Ta5NbN6 (tantalum niobium nitride) (P-62m) | HSE06 | formation enthalpy: -1.2 eV/atom
CsLiBr2 (Immm) | PET-OMAD-S (machine-learned potential) | average volume per atom: 33 Å³ per atom
O8Sb2SnSr (C2/m) | HSE06 | crystal density: 5.062 g/cm³ | average nearest-neighbor distance ⟨dNN⟩: 1.937 angstrom | lattice parameter a: 8.408 angstrom | lattice parameter b: 5.905 angstrom | cell parameter along the c axis: 7.642 angstrom | lattice parameter β (conventional cell): 92.21 deg
ZrMo2(111)/Mg2Sn(111) interface | r2SCAN+rVV10 (remark: this method failed a lab check: work of separation) | interfacial work of separation: 2.66 J m⁻²
Ag2Te3 (silver telluride) (Immm) | r2SCAN | average volume per atom: 29 Å³ per atom
MnWMoO6 (manganese tungsten molybdenum oxide) (Pc) | r2SCAN+U | computed direct-gap volume deformation potential aV: 1.31 eV | logarithmic volume derivative of the magnetic moment: 0.29 | incompressibility K: 185 GPa
L12 FePt3 | PET-OMat (a learned potential that was trained on PBE), at its own relaxed structure and not DFT's | formation enthalpy: -0.2 eV/atom [observed: formation enthalpy = -82.78 kJ/mol (high-temperature direct synthesis calorimetry)]
Ti6MoPd intermetallic (I4/mmm) | r2SCAN | density of electronic states at εF: 1.13 per eV per atom
NbPd8 (I4/mmm) | r2SCAN | 11 component of the elastic stiffness tensor in Voigt notation: 309 GPa | 12 component of the elastic stiffness tensor in Voigt notation: 111 GPa | 13 component of the elastic stiffness tensor in Voigt notation: 169 GPa | 33 component of the elastic stiffness tensor in Voigt notation: 247 GPa | 44 component of the elastic stiffness tensor in Voigt notation: 96.6 GPa | 66 component of the elastic stiffness tensor in Voigt notation: 35.7 GPa
O7P2Si (P2_1/c), n-type conduction | HSE06+SOC | Seebeck coefficient S at T = 900 K and doping concentration 1e+18 cm⁻³: -546 μV K⁻¹ | Seebeck coefficient S at T = 900 K and doping concentration 1e+19 cm⁻³: -350 μV K⁻¹ | Seebeck coefficient S at T = 900 K and doping concentration 1e+20 cm⁻³: -166 μV K⁻¹
TmNi3Ga2 intermetallic (P6/mmm) | r2SCAN | wavelength at the reflectance minimum: 690 nm | reflectivity at the dip: 60 %
Ir2Al9 intermetallic (P2_1/c), neutral aluminum vacancy, lattice site 2a (0 0 0), μ_Al at the Al-rich limit | r2SCAN | formation enthalpy: 1.5 eV